formula & method & unit cell volume \\
\hline
CeB6 (CaB6 type (D21), Pm-3m, 7 atoms per cell) & experiment & 70.96 Å³, or 10.14 Å³ per atom \\
LaS (fcc, Fm-3m, Z = 4) & experiment & 200.4 Å³, or 25.05 Å³ per atom \\
C7H9ClN (C2, 72 atoms per cell, 100 K, diffraction) & experiment & 707.2 Å³, or 9.82 Å³ per atom \\
CaB8H4O15 (P21, 56 atoms per cell, 120 K, diffraction) & experiment & 577.5 Å³, or 10.31 Å³ per atom \\
CrSi2 (hexagonal C40, P6222, Z = 3, X-ray diffraction) & experiment & 108.3 Å³, or 12.03 Å³ per atom \\
FeSbS (P21/c, 12 atoms per cell, diffraction) & experiment & 199.1 Å³, or 16.59 Å³ per atom \\
CaCoO3 (cubic perovskite, Pm-3m, 5 atoms per cell) & experiment & 52.06 Å³, or 10.41 Å³ per atom \\
LaFeSi (PbFCl type, P4/nmm, 6 atoms per cell) & experiment & 118.5 Å³, or 19.74 Å³ per atom \\
Tb3ReO7 (Cmcm, 44 atoms per cell, diffraction) & experiment & 573.8 Å³, or 13.04 Å³ per atom \\
BaCrSi4O10 (P4/ncc, 64 atoms per cell, single crystal, single-crystal X-ray diffraction) & experiment & 910.5 Å³, or 14.23 Å³ per atom \\
MnH8C3N2O6 (Pna21, 80 atoms per cell, 110 K, diffraction) & experiment & 816.6 Å³, or 10.21 Å³ per atom \\
SrHBr (P4/nmm, Z = 2, diffraction) & experiment & 131.9 Å³, or 21.99 Å³ per atom \\